Within r²SCAN, Rh3MnTi2 in Cmmm is found to have a calculated bandgap of 0.0 eV.

Within r²SCAN, Al3Pd2La in P6/mmm is found to have a calculated bandgap of 0.0 eV. As measured, it has a band gap of 0 eV (a metal, no gap).

AlSr3As3 in Cmce was studied in HSE06, where its calculated bandgap equals 1.6 eV.

CaTiO3 in Pca21 was studied in r²SCAN, where its calculated bandgap equals 3.0 eV. Experimentally, CaTiO3 (Pnma) has a band gap of 3.5 eV (powder).

Within HSE06, Ba3Sn2Sb2 in C2/m is found to have a calculated bandgap of 0.2 eV.

CIN in R3m (at a pressure of 2 GPa) was studied in rVV10, where its calculated bandgap equals 3.8 eV.

wolframite InTaO4 in P2/c was studied in HSE06, where its calculated bandgap equals 5.3 eV.

Within BEEF-vdW, Ru3NbO8 in C2/m is found to have a calculated bandgap of 0.0 eV.

MoV2O8 in Cmm2 was studied in HSE06, where its calculated bandgap equals 2.2 eV.

Pr3SbO7 in Cmcm was studied in r²SCAN (remark: 4f levels left out), where its calculated bandgap equals 3.6 eV.

Within HSE06, CaSeO3 in P21/c is found to have a calculated bandgap of 5.8 eV.

Pb3(AsO4)2 in P21/c was studied in HSE06, where its calculated bandgap equals 4.7 eV.

Within HSE06, Sn3LaBa4O12 in Im-3m is found to have a calculated bandgap of 0.0 eV.

AlCu5Ni6 in Immm (under uniaxial strain of +2% in the [010] direction, other dimensions fixed) was studied in EV93, where its calculated bandgap equals 0.0 eV.

CdNa4As2 in R-3m ((0001) biaxial strain, ε∥ = +2.4%, ε⊥ = 0) was studied in DD-RSH-CAM, where its calculated bandgap equals 1.3 eV.

Within HSE12s, Al2Y6O in Fm-3m is found to have a calculated bandgap of 0.0 eV.